DFT results

SrAl2Ge2 (P-3m1) by r²SCAN → formation energy relative to the convex hull 0.0 meV per atom, crystal binding energy relative to isolated atoms 3.84 eV/atom, total density of states (TDOS) at EF 0.05 per eV per atom, unenhanced Sommerfeld coefficient γ 0.60 mJ/(mol K²), crystal density 4.12 g/cm^3
SrNiAl2 (Cmcm) by r²SCAN, quasi-harmonic to first order, at constant pressure, with the electrons' part, if any → heat capacity at constant pressure at 300 K (r2SCAN) 94.4 J/(mol K)
LaCu5In7 (Imm2) by r²SCAN → formation energy relative to the convex hull 55 meV per atom, crystal binding energy relative to isolated atoms 3.26 eV/atom, total density of states (TDOS) at EF 0.29 per eV per atom, unenhanced Sommerfeld coefficient γ 8.8 mJ/(mol K²), crystal density 8.41 g/cm^3
Hf2O (P-3m1) by GGA-PBEsol → frequency of the lowest Γ-point optical mode (negative values denote imaginary frequencies) 92.60 cm-1, directionally averaged linear coefficient of thermal expansion (CTE) at 300 K 8.048 ppm/K, α⊥c(300 K) 6.582 ppm/K, αc at 300 K 10.98 ppm/K, mean Gruneisen parameter ⟨γ⟩ (300 K) 1.847, constant-pressure heat capacity at 300 K 69.09 J/(mol K)
PrNi2P2 (I4/mmm) by r²SCAN → formation energy relative to the convex hull 1 meV per atom, total density of states (TDOS) at EF 0.34 per eV per atom, unenhanced Sommerfeld coefficient γ 4.05 mJ/(mol K²), crystal density 7.08 g/cm^3
ordered In0.2Ga0.8Sb (R3m) by r²SCAN+rVV10 → 50 K vibrational entropy 13.6 J/(mol K), 100 K vibrational entropy 32.4 J/(mol K), 200 K vibrational entropy 60.6 J/(mol K), 298 K vibrational entropy 79.2 J/(mol K), 600 K vibrational entropy 113.2 J/(mol K), 1000 K vibrational entropy 138.4 J/(mol K)
Rb2AgCu2Cl6 (C2/m) by r²SCAN+rVV10 → formation energy relative to the convex hull 38 meV per atom, crystal binding energy relative to isolated atoms 3.19 eV/atom, total density of states (TDOS) at EF 0.33 per eV per atom, unenhanced Sommerfeld coefficient γ 8.5 mJ/(mol K²), crystal density 3.57 g/cm^3
BaY2F8 (C2/m) by r²SCAN → 50 K vibrational entropy 21 J/(mol K), 100 K vibrational entropy 76 J/(mol K), 200 K vibrational entropy 190 J/(mol K), 298 K vibrational entropy 280 J/(mol K), 600 K vibrational entropy 459 J/(mol K), 1000 K vibrational entropy 596 J/(mol K)
La2Al7 (P-3m1) by r²SCAN, harmonic → upper-to-lower edge frequency ratio of the lowest phonon band gap (r2SCAN, 1 if no gap) 1.02, r2SCAN ZPE 36.4 meV per atom, S_vib(298 K, r2SCAN) 268.2 J/(mol K)
V2In2N (R-3m) by PBEsol+DMFT → Sommerfeld constant 11.570 mJ/(mol K²)
Dy2FeGa8 (P4/mmm) by r²SCAN → formation energy relative to the convex hull 16 meV per atom, total density of states (TDOS) at EF 0.32 per eV per atom, unenhanced Sommerfeld coefficient γ 8.4 mJ/(mol K²), crystal density 7.93 g/cm^3, M_tot (excl. 4f) 0.00 μB per formula unit
YHf2Zn9 (R-3m) by r²SCAN → formation energy relative to the convex hull 0.0 meV per atom, crystal binding energy relative to isolated atoms 2.83 eV/atom, total density of states (TDOS) at EF 0.46 per eV per atom, unenhanced Sommerfeld coefficient γ 13.1 mJ/(mol K²), crystal density 8.81 g/cm^3, ΔHf (incl. SOC) -0.319 eV/atom
YHf3Pd12 (P4/mmm) by r²SCAN → formation energy relative to the convex hull 0.0 meV per atom, crystal binding energy relative to isolated atoms 5.42 eV/atom, total density of states (TDOS) at EF 0.09 per eV per atom, unenhanced Sommerfeld coefficient γ 3.5 mJ/(mol K²), crystal density 12.27 g/cm^3, ΔHf (incl. SOC) -0.894 eV/atom
ZrTi2Bi (Cmcm) by r²SCAN → formation energy relative to the convex hull 0.0 meV per atom, crystal binding energy relative to isolated atoms 4.65 eV/atom, total density of states (TDOS) at EF 0.50 per eV per atom, unenhanced Sommerfeld coefficient γ 4.72 mJ/(mol K²), crystal density 7.86 g/cm^3, ΔHf (incl. SOC) -0.295 eV/atom
ScHf2Te4 (C2/m) by r²SCAN+rVV10 → formation energy relative to the convex hull 9 meV per atom, crystal binding energy relative to isolated atoms 5.01 eV/atom, total density of states (TDOS) at EF 0.43 per eV per atom, unenhanced Sommerfeld coefficient γ 7.14 mJ/(mol K²), crystal density 8.05 g/cm^3, ΔHf (incl. SOC) -1.059 eV/atom
amorphous Al56Si26Hf18 oxynitride with 50% N by r²SCAN+rVV10 (remark: a learned potential made the glass) → vibrational entropy (300 K) 1.67 k_B per atom, zero point energy EZP 92.2 meV per atom
NiAl2 (Fm-3m) by PBEsol+DMFT → Sommerfeld constant 3.069 mJ/(mol K²)
NiMn7(PO4)12 (P1) by r²SCAN+U → formation energy relative to the convex hull 110 meV per atom, total density of states (TDOS) at EF 0.30 per eV per atom, unenhanced Sommerfeld coefficient γ 48.3 mJ/(mol K²), crystal density 3.40 g/cm^3
Ti5Cu2Ga5 (C2/m) by r²SCAN → formation energy relative to the convex hull 46 meV per atom, crystal binding energy relative to isolated atoms 4.19 eV/atom, total density of states (TDOS) at EF 0.52 per eV per atom, unenhanced Sommerfeld coefficient γ 14.8 mJ/(mol K²), crystal density 6.51 g/cm^3
FeInAl2 (I4/mmm) by PBEsol+DMFT → Sommerfeld constant 12.040 mJ/(mol K²)
cobalt sulfarsenide (CoAsS) (P213) by r²SCAN → 50 K vibrational entropy 1.8 J/(mol K), 100 K vibrational entropy 12.3 J/(mol K), 200 K vibrational entropy 41.4 J/(mol K), 298 K vibrational entropy 65.4 J/(mol K), 600 K vibrational entropy 113.7 J/(mol K), 1000 K vibrational entropy 151.2 J/(mol K)
SrAlO(BO3) (Pccn) by r²SCAN → heat capacity Cv at 50 K 20.3 J/(mol K), heat capacity Cv at 100 K 49.7 J/(mol K), heat capacity Cv at 200 K 88.9 J/(mol K), heat capacity Cv at 298 K 113.4 J/(mol K), heat capacity Cv at 600 K 149.8 J/(mol K), heat capacity Cv at 1000 K 163.8 J/(mol K)
TiMo2 (Fmmm) by PET-OMAD-S (machine-learned potential) → frequency of the lowest Γ-point optical mode (negative values denote imaginary frequencies) 152.2 cm-1, directionally averaged linear coefficient of thermal expansion (CTE) at 300 K 6.438 ppm/K, mean Gruneisen parameter ⟨γ⟩ (300 K) 1.501, constant-pressure heat capacity at 300 K 70.14 J/(mol K), S at 298.15 K 86.61 J/(mol K)
β-TeO2 (Pbca) by r²SCAN+rVV10 → 50 K vibrational entropy 8.1 J/(mol K), 100 K vibrational entropy 21.6 J/(mol K), 200 K vibrational entropy 47.7 J/(mol K), 298 K vibrational entropy 69.3 J/(mol K), 600 K vibrational entropy 114.6 J/(mol K), 1000 K vibrational entropy 151.2 J/(mol K); vs measured: standard entropy 16.8 cal/(mol K) (tellurite, orthorhombic, 298 K)
Y2FeRu3As2P2 (C2) by PBEsol+DMFT → Sommerfeld constant 12.33 mJ/(mol K²)
La4CuAl (P21/m) by r²SCAN → formation energy relative to the convex hull 41 meV per atom, crystal binding energy relative to isolated atoms 4.05 eV/atom, total density of states (TDOS) at EF 0.95 per eV per atom, unenhanced Sommerfeld coefficient γ 13.38 mJ/(mol K²), crystal density 6.09 g/cm^3
ScCoAl (Cmcm), double counting: fixed, bands: pbesol, kelvin: 600 by PBEsol+DMFT at 600 K with a fixed double counting → smaller of the magnetic-ion shares of the valence and conduction band edge states in DMFT, taken as 0 when no gap exists or a wide band sets it 0.00 %, electronic heat capacity coefficient by DMFT 9.81 mJ/(mol K²)
ScPt3 (P63/mmc) by r²SCAN → formation energy relative to the convex hull 35 meV per atom, crystal binding energy relative to isolated atoms 6.35 eV/atom, total density of states (TDOS) at EF 0.73 per eV per atom, unenhanced Sommerfeld coefficient γ 6.88 mJ/(mol K²), crystal density 16.55 g/cm^3, ΔHf (incl. SOC) -1.051 eV/atom; vs measured: ScPt3 (Pm-3m): formation enthalpy -380 kJ/mol, or -0.98 eV/atom
Cu2As (P4/nmm) by r²SCAN → 50 K vibrational entropy 15.0 J/(mol K), 100 K vibrational entropy 44.4 J/(mol K), 200 K vibrational entropy 87.9 J/(mol K), 298 K vibrational entropy 116.1 J/(mol K), 600 K vibrational entropy 167.4 J/(mol K), 1000 K vibrational entropy 205.2 J/(mol K)
AgGe3Te4 (Imm2) by r²SCAN+rVV10 → formation energy relative to the convex hull 32 meV per atom, crystal binding energy relative to isolated atoms 3.21 eV/atom, total density of states (TDOS) at EF 0.38 per eV per atom, unenhanced Sommerfeld coefficient γ 7.20 mJ/(mol K²), crystal density 6.76 g/cm^3, ΔHf (incl. SOC) -0.029 eV/atom
Ag4HgGe2S7 (Cc) by r²SCAN+rVV10, harmonic, at constant volume → r2SCAN harmonic phonon heat capacity at 298 K 321 J/(mol K)
LaIr3Ga4 (P4/mmm) by r²SCAN → formation energy relative to the convex hull 97 meV per atom, crystal binding energy relative to isolated atoms 5.20 eV/atom, total density of states (TDOS) at EF 0.59 per eV per atom, unenhanced Sommerfeld coefficient γ 11.12 mJ/(mol K²), crystal density 11.26 g/cm^3, ΔHf (incl. SOC) -0.606 eV/atom